Computed values

formula; space group; case; experiment; theory; remark; result
Al4SnSe7; Pmn21; -; -; r2SCAN+SOC; -; "spin-splitting energy ΔE (VB) 31 meV; valence-band spin-splitting strength αv 0.11 eV Å; conduction band spin-splitting energy 5 meV"
ReAl; P4/nmm; -; -; r2SCAN; -; bulk modulus 238 GPa
Sr2SnS3; C2/c; (001) surface, 4.0 Å thick layer; -; r2SCAN; -; surface energy per unit area 0.6 J/m²
Pb2SnSTe2; P3m1; (0001) in-plane biaxial strain of -0.8%; -; r2SCAN; -; perpendicular strain ε⊥ along the (0001) normal 0.960 %
K4CdAsP; R3m; -; -; r2SCAN+rVV10 shifted to the HSE06 gap; -; "theoretical offset of the absorption onset above the band gap 0.67 eV; direct absorption onset at α = 10 μm⁻¹ 2.55 eV; direct-transition absorption coefficient α(589 nm) 1.8 per μm; ideal solar conversion efficiency of a 0.5 micron thick PV cell without phonon-assisted absorption 16.3 %"
Ba3SbBO3; P63/mmc; -; -; r2SCAN+rVV10; -; "modulus of the boron nuclear quadrupole coupling e²Qq/h 2.62 MHz; maximum boron nuclear quadrupole resonance (NQR) frequency 1.31 MHz; principal component of the electric field gradient at the oxygen site -5.21 ×10²¹ V/m²; electric field gradient asymmetry η at the oxygen nucleus 0.75; modulus of the oxygen nuclear quadrupole coupling e²Qq/h 3.23 MHz; maximum oxygen nuclear quadrupole resonance (NQR) frequency 0.889 MHz"
KCoO2; P4/nmm; (001) in-plane biaxial strain of +1%; -; B3LYP; not the ground state; net spin moment 1.0 Bohr magnetons per atom
Sr2UP3; C2/m; -; -; r2SCAN+rVV10; -; "average atomic basin volume of strontium from Bader analysis 19.4 Å3; average atomic basin volume of uranium from Bader analysis 20.5 Å3; average atomic basin volume of phosphorus from Bader analysis 33.1 Å3"
antifluorite lithia; -; uniaxial [111] strain of +3%; unstrained Li2O (Fm-3m): volume 8.18 Å³/atom (diffraction); LDA; -; average volume per atom 8 Å3/atom
scandium chromite; P213; -; -; HSE06; -; theoretical minimum direct band gap 4.48 eV
Ti2TlC MAX phase; -; -; -; r2SCAN; -; formation energy per atom -0.7 eV atom⁻¹
Ho6WO12; R-3; -; -; r2SCAN; 4f levels left out; "pressure coefficient of the band gap dE_g/dP -13.4 meV/GPa; theoretical band gap volume deformation potential 2.20 eV; theoretical volume deformation potential of the minimum direct band gap 2.21 eV; hydrostatic bulk modulus 164 GPa"
calcium chloride hydroxide; P63mc; O_i defect, at the chemical potential limit most favorable to the defect; -; r2SCAN with HSE06 band edges; further charges may be stable; "formation energy in the +1 charge state with the Fermi level at the valence band maximum 1.46 eV; formation energy in the 0 charge state with the Fermi level at the valence band maximum 2.43 eV; formation energy in the -1 charge state with the Fermi level at the valence band maximum 5.66 eV; formation energy in the -2 charge state with the Fermi level at the valence band maximum 9.25 eV"
Sc2S3; Fddd; Sc migration by the vacancy mechanism, charge: 3, path: the easiest that leads in all three directions; -; r2SCAN on a learned potential's paths; -; activation energy for migration in all three dimensions 1.89 eV
fcc Pt(100)/cubic SrTiO3(100) stack, lattice match 4; -; -; -; r2SCAN+rVV10; this method failed a lab check: work of separation; W_sep 1.53 J/m²
Ba6BiAl(BO3)6; R-3; (3-2-12) surface; -; band alignment in G0W0 (on r2SCAN's bands); about 0.6 eV less on a face of like energy; "E_vac − E_VBM (G0W0, lowest-energy surface) 6.78 eV; EA (G0W0, most stable surface) 0.41 eV"
CsBC; P-6m2; -; -; HSE06; -; theoretical electronic band gap 0.0 eV
milotaite (PdSbSe); -; neutral v_Sb defect, Sb-rich limit; -; r2SCAN; -; "formation energy before geometry optimization 2.03 eV; ΔM_net 0.0 μB"
YBi2SbO8; Cmmm; -; -; r2SCAN; -; "free-carrier plasma energy without interband screening 2.00 eV; lowest of the three principal unscreened plasma energies 0.84 eV; lowest bulk plasmon energy 1.55 eV; optical transparency window width ΔE above the plasmon 0.56 eV; solar absorptance αs (opaque) 75 %; T_lum (film thickness 10 nm) 84 %"
CeB2O4F; Pbca; -; -; r2SCAN+U; -; net spin moment 0.1 Bohr magnetons per atom
Zn4P6ON12; I-43m; -; -; r2SCAN; signs depend on the cell's orientation; r41 -1.06 pm/V
TiWB4; Immm; -; -; r2SCAN; -; "density of states at the Fermi level with spin-orbit coupling 0.30 per eV per atom; spin-orbit-corrected cohesive energy E_coh 6.81 eV atom⁻¹"
Sc3RhC4; C2/m; -; -; r2SCAN; -; bulk modulus 190 GPa
Zr3PdCu2Al3; P-62m; -; -; rMS-RPBEl; -; DOS near EF (about ±0.2 eV) 0.491 states/eV per atom
AgGaSeS; I212121; (101) surface, top layer Ag, then S, from the bulk band edges; -; r2SCAN; -; E_vac − E_VBM 5.7 eV
Ga7N2P5; I-4m2; -; -; HSE06; -; theoretical electronic band gap 1.2 eV
Mg2HgZnS4; I-42m; Al_Zn defect, at the chemical potential limit most favorable to the defect; -; r2SCAN with HSE06 band edges; further charges may be stable; "formation energy in the +1 charge state with the Fermi level at the valence band maximum -1.74 eV; formation energy in the -1 charge state with the Fermi level at the valence band maximum 4.15 eV"
FexNi1−xB (x = 0.233); Cmcm; configurationally random alloy; -; r2SCAN; -; formation energy per atom -0.2 eV atom⁻¹
Cu6GaO8Br; Fm-3m; -; -; r2SCAN shifted to the HSE06 gap; -; "direct-transition absorption coefficient α(589 nm) 17 per μm; ideal solar conversion efficiency of a 0.5 micron thick PV cell without phonon-assisted absorption 17.3 %"
(C4H4N2)(C6H2O4Cl2); P-1; -; -; r2SCAN+rVV10; -; "number of electrons in occupied 2p states per N atom 3.3; DOS-weighted average of E − E_VBM over occupied N 2p states -4.58 eV; number of electrons in occupied 3p states per Cl atom 5.0; DOS-weighted average of E − E_VBM over occupied Cl 3p states -3.42 eV"
Lu2ZrO5; Cmcm; -; -; HSE06; -; theoretical minimum direct band gap 5.97 eV
Ba8AgBi5; I-4; (001) surface, top layer a half-occupied layer of Ag, then 2 Ba, from the bulk band edges; -; HSE06; -; E_vac − E_VBM 3.2 eV